{"compound": "CrMo₂Se₄S₂", "space_group": "#7", "system": "evaluated at temperature T = 300 K", "method": "r2SCAN+rVV10", "remark": "metallic, and in good metals electrons carry most of the heat; the lattice part leaves out scattering by electrons, so may be too high", "phonon thermal conductivity [W/(m K)]": 31, "κ_lat without phonon-isotope scattering [W/(m K)]": 34, "lattice thermal conductivity including grain-boundary scattering (100 nm grains) [W/(m K)]": 14, "thermal diffusivity α (lattice only) [mm²/s]": 16, "isochoric volumetric heat capacity [MJ/(m³ K)]": 1.92, "C_v-weighted anharmonic phonon linewidth as % of frequency": 0.38}
{"compound": "Mg₈B₅N₁₀I", "space_group": "#74", "system": "evaluated at temperature T = 300 K", "method": "r2SCAN", "lattice thermal conductivity (κ_l) along [100] [W/(m K)]": 9.8, "κ_lat (b axis) [W/(m K)]": 7.5, "κ_L,c [W/(m K)]": 7.9}
{"compound": "Ag₂Al₂SeS₃", "space_group": "#5", "system": "evaluated at temperature T = 300 K", "method": "r2SCAN", "lattice thermal conductivity (κ_l) along [100] [W/(m K)]": 0.90, "κ_lat (b axis) [W/(m K)]": 0.82, "κ_L,c [W/(m K)]": 0.93}
{"compound": "PdCrSnO6", "space_group": "P42nm", "system": "at 300 K", "method": "r2SCAN", "phonon thermal conductivity [W/(m K)]": 17, "κ_lat without phonon-isotope scattering [W/(m K)]": 17, "lattice thermal conductivity including grain-boundary scattering (100 nm grains) [W/(m K)]": 10, "thermal diffusivity α (lattice only) [mm²/s]": 6.0, "isochoric volumetric heat capacity [MJ/(m³ K)]": 2.82, "C_v-weighted anharmonic phonon linewidth as % of frequency": 1.0}
{"compound": "ZnBeSe₂", "space_group": "#31", "system": "evaluated at temperature T = 600 K", "method": "r2SCAN", "lattice thermal conductivity (κ_l) along [100] [W/(m K)]": 9.3, "κ_lat (b axis) [W/(m K)]": 7.1, "κ_L,c [W/(m K)]": 7.3}
{"compound": "Ba2CuWO6", "space_group": "I4/mmm", "system": "at 600 K", "method": "r2SCAN", "phonon thermal conductivity [W/(m K)]": 2.6, "κ_lat without phonon-isotope scattering [W/(m K)]": 2.6, "lattice thermal conductivity including grain-boundary scattering (100 nm grains) [W/(m K)]": 2.3, "thermal diffusivity α (lattice only) [mm²/s]": 0.91, "isochoric volumetric heat capacity [MJ/(m³ K)]": 2.89, "C_v-weighted anharmonic phonon linewidth as % of frequency": 4.9}
{"compound": "CdS", "space_group": "#160", "system": "evaluated at temperature T = 300 K", "method": "r2SCAN+rVV10", "phonon thermal conductivity [W/(m K)]": 8.9, "κ_lat without phonon-isotope scattering [W/(m K)]": 9.3, "lattice thermal conductivity including grain-boundary scattering (100 nm grains) [W/(m K)]": 4.4, "thermal diffusivity α (lattice only) [mm²/s]": 5.8, "isochoric volumetric heat capacity [MJ/(m³ K)]": 1.53, "C_v-weighted anharmonic phonon linewidth as % of frequency": 0.92, "experimental value": "CdS (wurtzite, P63mc): thermal conductivity 0.16 W/(cm K) (298 K)"}
{"compound": "Ca₆P₃N", "space_group": "#148", "system": "evaluated at temperature T = 600 K", "method": "r2SCAN+rVV10", "phonon thermal conductivity [W/(m K)]": 2.0, "κ_lat without phonon-isotope scattering [W/(m K)]": 2.0, "lattice thermal conductivity including grain-boundary scattering (100 nm grains) [W/(m K)]": 1.7, "thermal diffusivity α (lattice only) [mm²/s]": 1.3, "isochoric volumetric heat capacity [MJ/(m³ K)]": 1.56, "C_v-weighted anharmonic phonon linewidth as % of frequency": 4.3}
{"compound": "half-Heusler LiCdSb", "system": "evaluated at temperature T = 300 K", "method": "r2SCAN+rVV10", "phonon thermal conductivity [W/(m K)]": 4.4, "κ_lat without phonon-isotope scattering [W/(m K)]": 4.5, "lattice thermal conductivity including grain-boundary scattering (100 nm grains) [W/(m K)]": 2.5, "thermal diffusivity α (lattice only) [mm²/s]": 2.7, "isochoric volumetric heat capacity [MJ/(m³ K)]": 1.60, "C_v-weighted anharmonic phonon linewidth as % of frequency": 2.8, "experimental value": "thermal conductivity 3.2 W/(m K) (polycrystal, 303 K, less the electrons' part, laser flash)"}
{"compound": "Cs₂CeCl₆", "space_group": "#164", "system": "evaluated at temperature T = 300 K", "method": "r2SCAN+rVV10", "lattice thermal conductivity (κ_l) along [100] [W/(m K)]": 0.56, "κ_lat (b axis) [W/(m K)]": 0.56, "κ_L,c [W/(m K)]": 0.43}
{"compound": "Na₂TiF₆", "space_group": "#150", "system": "evaluated at temperature T = 300 K", "method": "r2SCAN", "lattice thermal conductivity (κ_l) along [100] [W/(m K)]": 1.2, "κ_lat (b axis) [W/(m K)]": 1.2, "κ_L,c [W/(m K)]": 1.0}
{"compound": "Cs₂CuNbSe₄", "space_group": "#70", "system": "evaluated at temperature T = 300 K", "method": "r2SCAN+rVV10", "lattice thermal conductivity (κ_l) along [100] [W/(m K)]": 1.6, "κ_lat (b axis) [W/(m K)]": 0.61, "κ_L,c [W/(m K)]": 0.30}